Laboratory data

Q: What cell volume V has been measured for CoFe2O4 (cubic spinel, Fd-3m, Z = 8, ceramic, 298 K, XRD)?
A: 595.2 Å³, or 10.63 Å³ per atom.

Q: What cell volume V has been measured for SrMn2As2 (trigonal, corrugated honeycomb Mn layers, P-3m1, 5 atoms per cell, single crystal, 5 K, single-crystal neutron diffraction)?
A: 115.4 Å³, or 23.08 Å³ per atom.

Task: give the experimental result for TeO3 (R-3c, hexagonal axes, Z = 6, powder X-ray diffraction).
Answer: cell volume V 271 Å³, or 11.29 Å³ per atom

Q: What cell volume V has been measured for NdOBr (PbFCl type, P4/nmm, 6 atoms per cell)?
A: 122.7 Å³, or 20.45 Å³ per atom.